DFT results

crystal	space group	system	theory	remark	result	expt.
triclinic Ti5Sr5O13	P-1	-	r²SCAN	-	width of the hyperbolic range of photon energy 0.00 eV; chroma C* 11; lightness L* 42; redness a* -1; yellowness b* -11; least plasma energy over polarisations 1.00 eV	-
orthorhombic Pt4TaHf	Pmmm	-	PET-OMat-S (machine-learned potential)	-	shear modulus (Hill average) 66.43 GPa; Young's modulus (Hill average) 180.7 GPa; Poisson's ratio (Hill average) 0.360; longitudinal speed of sound in a polycrystal 4.029 km/s; transverse speed of sound in a polycrystal 1.885 km/s; elastic Debye temperature 246.3 K	-
rhombohedral Ce3LaK4S8	R-3m	-	r²SCAN+rVV10	-	distance to the next valence band of its spin 0.00 eV; distance to the valence top of the other spin 2.06 eV	-
triclinic C10H11N3O5	P-1	-	r²SCAN+rVV10	-	energy above hull 273 meV/atom; cohesive energy 4.87 eV/atom; density 1.61 g/cm³	-
Ca3SnTe4	P4/mmm	-	GW (G0W0@r²SCAN)	-	theoretical band gap 1.11 eV	-
LiInNb3Cl9	P-1	-	r²SCAN	-	elastic constant (C11) 48.8 GPa; elastic constant (C12) 12.6 GPa; elastic constant (C13) 11.3 GPa; elastic constant (C22) 35.3 GPa; elastic constant (C23) 16.6 GPa; elastic constant (C33) 34.1 GPa	-
trigonal InPt3Mg2	P-3m1	-	r²SCAN	-	wavelength (dip in reflectance) 520 nm; reflectance (dip in reflectance) 51 %	-
monoclinic AlGaInScAs4	Pm	external pressure of 0.5 GPa	PET-OMAD-S (machine-learned potential)	-	volume 25.1 Å³/atom	-
TbRuGe	Pnma	-	r²SCAN	-	absorption of a small sphere in water (400 to 700 nm) 14 μm²/μm³; absorption of a small sphere in water (700 to 1350 nm) 5.2 μm²/μm³	-
orthorhombic NiLi4N2	Immm	-	PBEsol+SOC	not the ground state	density of states within about 0.2 eV of the Fermi level 0.202 states/eV per atom; largest spin moment on one atom 0.980 μB; largest orbital moment on one atom, in size 0.013 μB	-
LiHgPu2O8	Cmmm	-	r²SCAN+U	-	net moment 0.25 μB/atom	-
tetragonal ZnCdSi2As4	I-4	-	r²SCAN	-	volume 22.7 Å³/atom	-
orthorhombic Al3Ag7 (110) surface	Pmm2	4.7 Å thin film	GGA-PBEsol	-	theoretical band gap 0.00 eV	-
tetragonal W6VNb	P4/mmm	-	r²SCAN	-	resistivity times mean free path along worst axis 9.92 ×10⁻¹⁶ Ω m²	-
tetragonal CdCuCs2Br6	I4/mmm	-	r²SCAN+U+rVV10	-	electrons per atom (filled shells, Cs 5p) 6.0; band centre from the valence band top (filled shells, Cs 5p) -6.73 eV; electrons per atom (filled shells, Cu 3d) 9.5; band centre from the valence band top (filled shells, Cu 3d) -3.42 eV; electrons per atom (filled shells, Cd 4d) 10; band centre from the valence band top (filled shells, Cd 4d) -7.73 eV	-
triclinic C17H14O5S	P-1	-	r²SCAN+rVV10	-	energy above hull 222 meV/atom; cohesive energy 5.14 eV/atom; density 1.48 g/cm³	-
Sr2Pt6GeAs	C2/m	-	r²SCAN	-	mean Bader charge (Sr) 1.49 e; mean Bader charge (Pt) -0.61 e; mean Bader charge (Ge) 0.54 e; mean Bader charge (As) 0.15 e	-
orthorhombic CuBa2AsP	Pmmn	-	r²SCAN+rVV10	-	field gradient Vzz (Ba) 4.78 ×10²¹ V/m²; field gradient's asymmetry (Ba) 0.53; quadrupole coupling size (Ba) 27.3 MHz; highest NQR line (Ba) 14.3 MHz; field gradient Vzz (Cu) 6.38 ×10²¹ V/m²; field gradient's asymmetry (Cu) 0.05	-
Ba2Sr3CaMg2Si4O16	Pm	-	r²SCAN	-	field gradient Vzz (Ca) -2.05 ×10²¹ V/m²; field gradient's asymmetry (Ca) 0.22; quadrupole coupling size (Ca) 2.02 MHz; highest NQR line (Ca) 0.430 MHz	-
Ba2RhTiO6	Fm-3m	-	r²SCAN	-	permittivity at 633 nm (ε1) 7.4; permittivity at 633 nm (ε2) 2.4	-
orthorhombic SnRbCs2Sb2	Ibam	-	r²SCAN+rVV10	-	states at Fermi level with spin-orbit coupling 0.36 per eV per atom	-
monoclinic PaCeBa2S6	P21/c	-	r²SCAN+rVV10	-	distance to the next valence band of its spin 0.00 eV; distance to the valence top of the other spin 1.92 eV	-
rhombohedral caesium hexafluorobromate (CsBrF6)	R-3m	-	GGA-PBEsol	-	volume 19.0 Å³/atom	CsBrF6 (R-3): volume = 17.48 Å³/atom (diffraction)
triclinic C14H14CdN2O5	P-1	-	r²SCAN+rVV10	-	elastic constant (C11) 26.0 GPa; elastic constant (C12) 11.2 GPa; elastic constant (C13) 10.7 GPa; elastic constant (C22) 68.2 GPa; elastic constant (C23) 26.5 GPa; elastic constant (C33) 32.0 GPa	-
trigonal InGeTe3	P-31m	-	r²SCAN+rVV10 and r²SCAN	-	electron Frohlich coupling 0.502; electron polaron binding 8.1 meV; electron polaron mass 0.41 m_e; mean longitudinal polar phonon 16 meV	-
triclinic Cu2BiKS3	P-1	-	r²SCAN	-	electron density of states mass 2.7 m_e; effective density of conduction states at 300 K 1.1e+20 per cm³; distance to the next conduction band 0.33 eV; hole mass 1.8 m_e; hole density of states mass 2.0 m_e; effective density of valence states at 300 K 7.4e+19 per cm³	-
HfTiS4	C2/m	-	r²SCAN + SOC	The undoped crystal's own electrons and holes change the coefficient by 10 μV/K or more up to 10¹⁸ per cm³ at 600 K and up to 10¹⁹ at 900 K, and the second set's often at heavier doping and lower temperature too. Those values hang on the gap, and on giving electrons and holes the same relaxation time. r2SCAN usually makes a gap too narrow. HSE06 gives these bands a gap of 1.09 eV	undoped Seebeck coefficient (third, 300 K) -56 μV/K; undoped Seebeck coefficient (third, 600 K) 14 μV/K; undoped Seebeck coefficient (third, 900 K) 60 μV/K	-
Mn2Au8Ga	C2/m	-	r²SCAN	-	sizes of spin moments (with spin-orbit coupling, Mn) 4.26 μB	-
rhombohedral Nd2(C3H2O6)3·6H2O	R32	-	r²SCAN+rVV10 shifted to the HSE06 gap	-	refractive index at 589 nm (across c) 1.57; refractive index at 589 nm (along c) 1.53	-
orthorhombic Al2GaRu3	Cmmm	-	r²SCAN	-	elastic constant (C44) 136 GPa; elastic constant (C55) 135 GPa; elastic constant (C66) 87.8 GPa	-
tetragonal MgSrSbF	P4/nmm	Sb-site C	r²SCAN with HSE06 band edges	-	zero phonon line (hole capture at charge -1) 0.97 eV; relaxation energy (hole capture at charge -1) 0.44 eV; mean phonon energy (hole capture at charge -1) 31 meV; lower bound on the Huang Rhys factor (hole capture at charge -1) 14.1; classical barrier to nonradiative capture (hole capture at charge -1) 0.15 eV; emission peak if radiative (hole capture at charge -1) 0.52 eV	-
CsSmMnSe3	Cmcm	-	r²SCAN+rVV10 and HSE06	-	strongest infrared line 126 cm-1; strongest infrared line's intensity 303 km/mol; total infrared intensity 1007 km/mol; highest polar longitudinal frequency 263 cm-1	-